Simulation summary

Crystal, Space group, Case, Method, Remark, Result, measured
CrVO4-type titanium(III) phosphate, -, "double counting: following, bands: pbesol, kelvin: 600", "PBEsol+DMFT at 600 K, paramagnetic", -, DMFT band gap in the paramagnetic phase 1.5 eV; largest PM-state long-lived site magnetic moment along one axis calculated with DMFT 0.98 Bohr magnetons; highest DMFT-calculated instantaneous local moment along the quantization axis 1.31 Bohr magnetons, -
NiPt6V2, "Fmmm, orthorhombic", -, r2SCAN meta-GGA, -, electronic density of states N(EF) with SO coupling 0.66 per eV per atom; atomisation energy per atom including spin-orbit effects 5.42 eV/atom, -
In2Mg2Rh3, "R-3m, rhombohedral", -, r2SCAN meta-GGA, -, atomic volume 17.6 Å3/atom, -
Ba3CaS9U2, "P-3m1, trigonal", -, r²SCAN+rVV10, -, ΔE_hull 40 meV/atom; cohesion energy 5.29 eV/atom; density 4.81 g/cm^3; energy of formation including the spin-orbit interaction -2.065 eV/atom, -
Cd2GeP4, "Pnma, orthorhombic", "S substitutional on P, 4c site (0.1, 0.25, 0.96), most favorable growth conditions for this defect", r²SCAN with HSE06 band edges, further charges may be stable, energy of defect formation with the Fermi level at the gap centre 0.71 eV, -
Ru2YZn20, "Fd-3m, cubic", -, r2SCAN meta-GGA, "metallic, and in good metals electrons carry most of the heat", "K/μ 1.74; speed of longitudinal sound waves 4.96 km s⁻¹; transverse sound velocity 2.83 km s⁻¹; average speed of sound 3.15 km s⁻¹; characteristic Debye temperature Θ 379 K; κph,min 0.97 W/m-K", -
pyrochlore Lu2Mn2O7, -, -, r²SCAN+U, -, average on-site plus induced spin moment μs per Mn 3 Bohr magnetons, -
6H-perovskite Ba3O9Ru2Y, -, -, r2SCAN meta-GGA, -, average atomic basin volume of barium from Bader analysis 22.8 Å3; average atomic basin volume of yttrium from Bader analysis 11.7 Å3; average atomic basin volume of ruthenium from Bader analysis 9.9 Å3; average atomic basin volume of oxygen from Bader analysis 13.2 Å3, -
Co6Fe5Mn, "Immm, orthorhombic", -, r2SCAN meta-GGA, -, average atomic basin volume of manganese from Bader analysis 10.7 Å3; average atomic basin volume of iron from Bader analysis 11.0 Å3; average atomic basin volume of cobalt from Bader analysis 12.1 Å3, -
BaCu3Se3, Pm-3n, -, r2SCAN meta-GGA, -, DOS at EF 0.24 per eV per atom, -
Sr4FeSbO8, Cmmm, "(010) surface, ending in 2 O over 2 Sr", r²SCAN+U, -, surface energy 0.81 J/m^2, -
O9Ru2Sr3, "P-1, triclinic", -, r2SCAN meta-GGA, -, closest Ru–O contact distance 1.77 Å; closest Sr–O contact distance 2.43 Å, -
In2MoO6, "P42/mnm, tetragonal", vanadium substitutional on In, r²SCAN with HSE06 band edges, "further charges may be stable; Its formation energy is below zero at every Fermi level, so either the crystal takes up this defect in bulk, or a competing phase that would limit it isn't listed", number of unpaired electrons in the +2 charge state 0.00; number of unpaired electrons in the +1 charge state 1, -
polonium dioxide, "Fm-3m, cubic", -, r2SCAN meta-GGA, -, energy difference (rutile type minus reference structure) 26 meV/atom, -
Al5InP3Sb3, "P3m1, trigonal", -, HSE06 hybrid DFT, -, "computed direct gap Eg,dir 0.292 eV", -
RbAgF4, I4/mcm, -, r²SCAN shifted to the HSE06 gap, -, n(E ⊥ c) at 589 nm 1.58; refractive index for 589 nm light polarised parallel to the c-axis 1.72, -
ferroelectric orthorhombic zirconia, -, Dy substitutional on Zr, r²SCAN with HSE06 band edges, -, zero-phonon energy for electron capture at a centre of charge 0 4.76 eV; lattice relaxation energy for electron capture by the 0 charge state 1.08 eV; average phonon energy ⟨ħω⟩ for electron trapping at a defect of charge 0 55 meV; lower-bound Huang-Rhys factor for capture of an electron by the defect with charge 0 19.7; classical activation energy for non-radiative electron capture by a centre of charge 0 3.16 eV; vertical emission energy for radiative electron capture by the 0 state 3.69 eV, -
As3Mg2Sr2, "C2/m, monoclinic", electrons in the conduction band, r²SCAN + SOC, "The undoped crystal's own electrons and holes change the coefficient by 10 μV/K or more up to 10¹⁸ per cm³ at 600 K and up to 10¹⁹ at 900 K, and the second set's often at heavier doping and lower temperature too. Those values hang on the gap, and on giving electrons and holes the same relaxation time. r2SCAN usually makes a gap too narrow. HSE06 gives these bands a gap of 1.00 eV", maximum power factor divided by relaxation time at 300 K 7.8 ×10¹⁰ W/(m K² s); maximum power factor divided by relaxation time at 600 K 12 ×10¹⁰ W/(m K² s); maximum power factor divided by relaxation time at 900 K 14 ×10¹⁰ W/(m K² s), -
antifluorite magnesium stannide, "Fm-3m, cubic", "Sb substitutional on Sn, at the defect's most favorable μ limit", r²SCAN with HSE06 band edges, -, energy of formation for net charge +1 with the electron chemical potential at the VBM -0.08 eV; energy of formation for net charge 0 with the electron chemical potential at the VBM 0.11 eV, -
Mo3S6Se2W, "P-6m2, hexagonal", -, r²SCAN+rVV10 and r²SCAN, -, mean energy of the longitudinal polar phonons 40 meV, -
bcc iron, "Im-3m, cubic", (110) surface plane, r2SCAN meta-GGA, -, vacuum work function 4.87 eV, work function 5.12 eV ((110) face)
AlFeRhTi, "F-43m, cubic", -, r2SCAN meta-GGA, -, n-type DOS effective mass 5.5 m_0; conduction band effective density of states Nc at 300 K 3.2e+20 cm^-3; splitting between the lowest and second-lowest conduction bands 0.00 eV; hole effective mass mh* 0.36 m_0; hole DOS effective mass 0.99 m_0; VB effective density of states at 300 K 2.5e+19 cm^-3, -
CInMn2, "P63/mmc, hexagonal", -, r2SCAN meta-GGA, -, computed bandgap 0.00 eV, -
Nb5Si4, "P63/mcm, hexagonal", -, r2SCAN meta-GGA, -, unscreened Drude plasma energy 3.33 eV; unscreened plasma energy (minimum over polarisation directions) 3.00 eV; energy of the lowest plasmon mode 20.17 eV; localised surface plasmon Q factor (−ε1/ε2) for 633 nm light 0.09; solar absorptivity of the opaque material 40 %; luminous transmittance T_lum for a 10 nm thin film 24 %, -
CrGe2, "P4/mmm, tetragonal", "double counting: fixed, bands: pbesol, kelvin: 600", PBEsol+DMFT at 600 K with a fixed double counting, -, "magnetic-ion character at the poorer band edge in DMFT, set to 0 if gapless or if a wide band determines the gap 0.00 %", -
Ag2CoSnTe4, "I-42m, tetragonal", -, DFT (PBEsol), not the ground state, enthalpy of formation 0.01 eV/atom, -
AlC2TeTi4, "P-6m2, hexagonal", -, OFR2, -, atomic volume 14.4 Å3/atom, -
Pt2ZrS3Se3, P3m1, at 2 GPa, r²SCAN+D3(BJ), -, a 3.642 Å; unit-cell parameter c 15.75 Å; density 7.476 g/cm^3; average nearest-neighbor distance ⟨dNN⟩ 2.492 Å; mean bond length between the Pt site and its 6 nearest neighbours 2.446 Å, -
Fe2TaS3, P21/m, -, r²SCAN+rVV10, -, fractional change in magnetic moment per fractional change in volume 0.35; bulk modulus 28.9 GPa, -
Mn4Pr3Sn4, "Immm, orthorhombic", "(001) surface plane, top layer PrSn2, then Pr", r2SCAN meta-GGA, -, vacuum work function 4.17 eV, -
As2K3LiO7, "C2221, orthorhombic", -, HSE06 hybrid DFT, -, computed direct gap Eg^dir 5.81 eV; computed E_gap with SO coupling 5.77 eV, -
TaIrGe, F-43m, -, HSE06 hybrid DFT, -, computed bandgap 1.62 eV, "band gap 1.64 eV (cubic half-Heusler (LiAlSi-type), ceramic, 300 K, UV-vis diffuse reflectance)"